Computed values

* BaLi2O2 [I4_1/amd, No. 141]: MACE-MPA-0 (machine-learned potential) ΔE_f -2.0 eV per atom
* Sc3ZrGa12 [P4/mmm, No. 123]: r²SCAN ΔE_f -0.5 eV per atom
* Ba2OsO6 [Fm-3m, No. 225]: r²SCAN ΔE_f -2.1 eV per atom
* PrTh5H3Se10 [P21/m]: r²SCAN ΔE_f -1.8 eV per atom
* InSn3 [P2_1/m, No. 11]: r²SCAN ΔE_f 0.2 eV per atom
* ordered Ga0.2Al0.8P0.8As0.2 [I-4, No. 82]: r2SCAN+D3(BJ) (remark: doubtful: it includes the strain energy of another functional's geometry) ΔE_f -0.7 eV per atom
* Pd5Te2 [C2/m, No. 12]: r2SCAN+rVV10 ΔE_f -0.3 eV per atom
* CaMg2Rh2 [P4/mbm, No. 127]: r²SCAN ΔE_f -0.4 eV per atom
* LaNb2O6 [C2/m, No. 12]: r²SCAN ΔE_f -3.1 eV per atom
* Pd3NiGe4 [Pm, No. 6]: BEEF-vdW (remark: doubtful: it includes the strain energy of another functional's geometry) ΔE_f -0.3 eV per atom
* In2C [P-1]: r²SCAN ΔE_f 0.0 eV per atom
* calcium sulfite (CaSO3) [P2_1/m, No. 11]: r²SCAN ΔE_f -2.3 eV per atom; vs experiment: CaSO3 (phase not stated): formation enthalpy -1156 kJ/mol (298 K)
* Zr2MnPd9 [P4/mmm, No. 123]: r²SCAN ΔE_f -0.7 eV per atom
* Sr3CoRuO6 [C2/c]: r2SCAN+U ΔE_f -2.4 eV per atom
* Sr2In2Bi2As [C2/m, No. 12]: r2SCAN+rVV10 ΔE_f -0.7 eV per atom
* B1 rubidium chloride: MS2 ΔE_f -2.1 eV per atom; vs experiment: formation enthalpy -430.5 kJ/mol (298 K, thermochemical table)
* K3ScBr6 [P2_1/c, No. 14]: r2SCAN+rVV10 ΔE_f -2.0 eV per atom
* BaDy2NiO5 [Immm, No. 71]: r2SCAN+U ΔE_f -3.2 eV per atom
* SrLuCo4Ge4 [Cmmm, No. 65]: r²SCAN ΔE_f -0.4 eV per atom
* HfCo2NiSi5 [P3m1, No. 156]: MACE-MPA-0 (machine-learned potential) ΔE_f -0.5 eV per atom
* mercury(I) oxide (Hg2O) [Cmcm, No. 63]: r2SCAN+rVV10 ΔE_f -0.2 eV per atom
* TiCoRuAl [F-43m, No. 216]: r²SCAN ΔE_f -0.7 eV per atom
* HMnCl3 [P-1, No. 2], two-dimensional structure, 1L nanosheet: LDA (remark: not the ground state; doubtful: it includes the strain energy of another functional's geometry) ΔE_f -0.9 eV per atom
* Hg3ZnSTe3 [R3m]: GGA-PBEsol ΔE_f -0.2 eV per atom
* silica (SiO2) [I-42d, No. 122]: r²SCAN ΔE_f -3.0 eV per atom; vs experiment: SiO2 (phase not stated): formation enthalpy -3.147 eV/atom (298 K, crystalline)
* LiTaTe2 [P6_3/mmc, No. 194]: r²SCAN ΔE_f -0.7 eV per atom
* ordered LaCo2Sb0.5As1.5 [Amm2, No. 38]: WC (remark: doubtful: it includes the strain energy of another functional's geometry) ΔE_f -0.6 eV per atom
* Hf4Zr5 [P6_3/mmc, No. 194]: GGA-PBEsol ΔE_f 0.0 eV per atom
* Na12Nb4O15(O2) [P1, No. 1]: HSE ΔE_f -2.2 eV per atom
* ordered Cs0.5Rb0.5HI2 [I422, No. 97]: HSE ΔE_f -0.9 eV per atom
* LiGa3I4 [I4/mmm, No. 139]: r2SCAN+rVV10 ΔE_f -0.5 eV per atom
* Ti4InPb [Amm2, No. 38], m/n superlattice, m = 1, n = 1: LAK (remark: doubtful: it includes the strain energy of another functional's geometry) ΔE_f 0.0 eV per atom